Computed values

Task: estimate the DFT-r2SCAN result for CeAu2Al2 (P4/nmm, No. 129).
Answer: bulk elastic modulus 101 GPa

Q: What does DFT-r2SCAN give for HfSi/In2AsP(110)?
A: The interface energy is 0.69 J/m2.

Task: estimate the r2SCAN-L result for Hf2Sn2S2Se5Te (P3m1, No. 156) (4:4 superlattice).
Answer: average DOS within approximately ±0.4 eV of the Fermi level 0.141 states/eV per atom

Q: What does DFT-r2SCAN give for CeBiSe2F2 (R-3m)?
A: The saturation magnetization is 0.081 T.

Task: estimate the MACE-MPA-0 (machine-learned potential) result for Zr6C2O (P-31m).
Answer: atomic volume 17 Å3/atom

Q: What does SOGGA give for gray selenium ((0001) in-plane biaxial strain of -2%)?
A: The calculated direct gap E_g,dir is 0.772 eV.
In the lab, unstrained Se (P3221) shows a smallest direct gap of 1.95 eV (at an unstated temperature).

Q: What does r2SCAN+rVV10 give for Ba2TiAs2 (Ibam)?
A: The max. atomic-sphere spin moment m_s is 0.56 Bohr magnetons.

Task: estimate the DFT-HSE06 result for SrCd2ZnF8 (P-1, No. 2).
Answer: calculated direct band gap 5.99 eV and calculated band gap in the presence of spin-orbit coupling 5.80 eV

Task: estimate the r2SCAN+rVV10 result for PtV2S6 (C2/m, No. 12).
Answer: heat of formation -0.8 eV per atom

Q: What does r2SCAN+rVV10 give for Pm-3m Ca3PN(110) on F-43m TbNiSb(110)?
A: The work of separation is 1.37 J/m2, the minimum atom–atom distance between film and substrate is 2.87 Å and the dipole-induced potential shift at the interface is -1.41 eV.

Task: estimate the DFT-r2SCAN result for a (001) film of Ba2CuP2O8 (thickness ≈ 13 Å) (remark: not the ground state).
Answer: largest single-site spin moment (m_max) 0.666 Bohr magnetons

Task: estimate the r2SCAN+U result for Ag5Cr2F12 (C2/m).
Answer: bulk elastic modulus 59 GPa

Q: What does DFT-r2SCAN give for CaIr2Zn3 (P6/mmm, No. 191)?
A: The ε_2^inter(0.5 eV) is 27, the ε_2^inter(0.75 eV) is 27, the ε_2^inter(1 eV) is 30, the ε_2^inter(1.25 eV) is 27, the ε_2^inter(1.5 eV) is 25 and the ε_2^inter(2 eV) is 13.

Task: estimate the r2SCAN+rVV10 result for ZnGaAlTe4 (I-4) (at 300 K).
Answer: cubic anharmonicity of the forces at classical thermal amplitudes as a percentage of the harmonic term 19, percentage share of four-phonon interactions in the scattering of heat-conducting phonons 8 and coherences' conductivity κ_C as a percentage of total lattice thermal conductivity 1

Q: What does DFT-PBEsol give for WCu6Ti5 (Cmmm)?
A: The heat of formation is 0.0 eV per atom.

Task: estimate the r2SCAN+rVV10 result for HfGe2F8 (C2/m, No. 12) (remark: elastically unstable).
Answer: elastic constant C44 1.2 GPa, elastic constant C55 12.6 GPa, elastic constant C66 2.3 GPa, elastic constant C15 0.8 GPa, elastic constant C25 5.4 GPa and elastic constant C35 1.0 GPa